First-principles data

formula; space group; observed; method; remark; result
LiNaGeF6; #149; -; PBEsol; -; "VRH shear modulus G 18.79 GPa; isotropic Young's modulus in the Voigt–Reuss–Hill (VRH) scheme 47.57 GPa; c11 72.90 GPa; c12 27.65 GPa; c13 18.36 GPa"
Ga3PAsSb; Imm2; -; PET-OMAD-S (machine-learned potential); -; "VRH shear modulus G 35.04 GPa; isotropic Young's modulus in the Voigt–Reuss–Hill (VRH) scheme 88.68 GPa; Poisson's ratio (Voigt–Reuss–Hill average) 0.266; Vickers hardness predicted by an empirical model 5.290 GPa; aggregate compressional wave velocity VP 4.626 km s⁻¹; transverse elastic wave velocity in the polycrystal 2.613 km s⁻¹"
fluorite-type nickel disilicide; -; -; SevenNet-0 (machine-learned potential); -; "VRH shear modulus G 22.49 GPa; isotropic Young's modulus in the Voigt–Reuss–Hill (VRH) scheme 64.24 GPa; c11 167.4 GPa; c12 139.5 GPa; c44 30.95 GPa; Poisson's ratio (Voigt–Reuss–Hill average) 0.428"
Rb2MnI6; Fm-3m; -; SevenNet-l3i5 (machine-learned potential); -; "VRH shear modulus G 2.20 GPa; isotropic Young's modulus in the Voigt–Reuss–Hill (VRH) scheme 6.02 GPa; c11 10.07 GPa; c12 6.68 GPa; c44 2.61 GPa; Poisson's ratio (Voigt–Reuss–Hill average) 0.371"
ruthenium cobalt silicide (Ru2CoSi); #216; -; HSE06; doubtful: the cell is unstable against strain in DFT; "VRH shear modulus G 82.49 GPa; isotropic Young's modulus in the Voigt–Reuss–Hill (VRH) scheme 220.9 GPa; c11 301.6 GPa; c12 192.7 GPa; c44 109.0 GPa; Poisson's ratio (Voigt–Reuss–Hill average) 0.339"
CaWO4; I41/a; shear modulus = 37.41 GPa (tetragonal, 293 K, Hill average of single-crystal elastic constants), Young's modulus = 96 GPa, C11 = 143 GPa (single crystal, 293 K), C12 = 65.2 GPa (1.5 K, ultrasound velocities), C13 = 39.2 GPa (tetragonal, single crystal, 298 K), C33 = 128 GPa (single crystal, 293 K); MACE-MPA-0 (machine-learned potential); -; "VRH shear modulus G 12.85 GPa; isotropic Young's modulus in the Voigt–Reuss–Hill (VRH) scheme 36.30 GPa; c11 122.0 GPa; c12 59.77 GPa; c13 40.25 GPa; c33 103.2 GPa"
SbScSeSTe; #8; -; SevenNet-l3i5+D3(BJ) (machine-learned potential); -; "VRH shear modulus G 15.69 GPa; isotropic Young's modulus in the Voigt–Reuss–Hill (VRH) scheme 41.32 GPa; frequency of the highest optical mode at Γ in the computed cell 270.1 cm⁻¹; SbScSe2Te–SbScS2Te mixing energy (Cm endmembers as reference) 10.70 meV/atom; Poisson's ratio (Voigt–Reuss–Hill average) 0.317"
PbCoF4; C2/m; -; PBEsol; -; "VRH shear modulus G 19.60 GPa; isotropic Young's modulus in the Voigt–Reuss–Hill (VRH) scheme 51.22 GPa; largest on-site spin moment 2.656 μB; Poisson's ratio (Voigt–Reuss–Hill average) 0.307; aggregate compressional wave velocity VP 3.332 km s⁻¹; transverse elastic wave velocity in the polycrystal 1.760 km s⁻¹"
Sr-La-Rh compound SrLaRh; #63; -; SevenNet-l3i5 (machine-learned potential); -; "VRH shear modulus G 11.11 GPa; isotropic Young's modulus in the Voigt–Reuss–Hill (VRH) scheme 29.74 GPa; frequency of the highest optical mode at Γ in the computed cell 108.7 cm⁻¹; Poisson's ratio (Voigt–Reuss–Hill average) 0.338; aggregate compressional wave velocity VP 2.881 km s⁻¹; transverse elastic wave velocity in the polycrystal 1.425 km s⁻¹"
Ru16SiGe; #12; -; MACE-MPA-0 (machine-learned potential); -; "VRH shear modulus G 127.3 GPa; isotropic Young's modulus in the Voigt–Reuss–Hill (VRH) scheme 328.3 GPa; frequency of the highest optical mode at Γ in the computed cell 213.2 cm⁻¹; Ru8Ge–Ru8Si mixing energy (I4/mmm endmembers as reference) 0.905 meV/atom; Poisson's ratio (Voigt–Reuss–Hill average) 0.290; aggregate compressional wave velocity VP 6.156 km s⁻¹"
Hf-Co compound HfCo5; #65; -; SevenNet-0 (machine-learned potential); -; "VRH shear modulus G 56.90 GPa; isotropic Young's modulus in the Voigt–Reuss–Hill (VRH) scheme 153.7 GPa; Poisson's ratio (Voigt–Reuss–Hill average) 0.350; aggregate compressional wave velocity VP 4.788 km s⁻¹; transverse elastic wave velocity in the polycrystal 2.298 km s⁻¹; elastic Debye temperature θD 334.6 K"
Co-Pd-Ni compound Co3PdNi4; #12; -; EAM (force field); -; "VRH shear modulus G 63.90 GPa; isotropic Young's modulus in the Voigt–Reuss–Hill (VRH) scheme 170.6 GPa; Poisson's ratio (Voigt–Reuss–Hill average) 0.335; aggregate compressional wave velocity VP 5.264 km s⁻¹; transverse elastic wave velocity in the polycrystal 2.622 km s⁻¹; elastic Debye temperature θD 387.3 K"
beryllia (BeO); #176; "BeO (P63mc): Young's modulus = 345 GPa (ceramic, 99.5% pure); BeO (bromellite, P63mc): shear modulus = 161.8 GPa (ultrasonic), longitudinal speed of sound = 12.05 km/s (polycrystal, 298 K, ultrasonic interferometry); BeO (hexagonal, P63mc): Poisson's ratio = 0.26 (ceramic, 99.5% pure)"; PBEsol; -; "VRH shear modulus G 98.36 GPa; isotropic Young's modulus in the Voigt–Reuss–Hill (VRH) scheme 248.1 GPa; relative energy vs. the P42/mnm polymorph 53.68 meV/atom; Poisson's ratio (Voigt–Reuss–Hill average) 0.261; aggregate compressional wave velocity VP 10.93 km s⁻¹"
cesium rubidium tin oxide (CsRbSn2O3); #166; -; SevenNet-l3i5 (machine-learned potential); -; "VRH shear modulus G 14.34 GPa; isotropic Young's modulus in the Voigt–Reuss–Hill (VRH) scheme 35.73 GPa; c11 63.36 GPa; c12 20.26 GPa; c13 8.35 GPa; c33 29.46 GPa"
tungsten vanadium oxide (WVO4); #31; -; SevenNet-0 (machine-learned potential); doubtful: it relaxed to a cell whose proportions differ from the given one's by over 8%; "VRH shear modulus G 52.29 GPa; isotropic Young's modulus in the Voigt–Reuss–Hill (VRH) scheme 140.4 GPa; Poisson's ratio (Voigt–Reuss–Hill average) 0.342; aggregate compressional wave velocity VP 5.526 km s⁻¹; transverse elastic wave velocity in the polycrystal 2.708 km s⁻¹; elastic Debye temperature θD 400.0 K"
calcium strontium oxide (Ca3SrO4); #65; -; MACE-MPA-0 (machine-learned potential); -; "VRH shear modulus G 70.55 GPa; isotropic Young's modulus in the Voigt–Reuss–Hill (VRH) scheme 172.1 GPa; Poisson's ratio (Voigt–Reuss–Hill average) 0.220; aggregate compressional wave velocity VP 7.223 km s⁻¹; transverse elastic wave velocity in the polycrystal 4.328 km s⁻¹; elastic Debye temperature θD 578.3 K"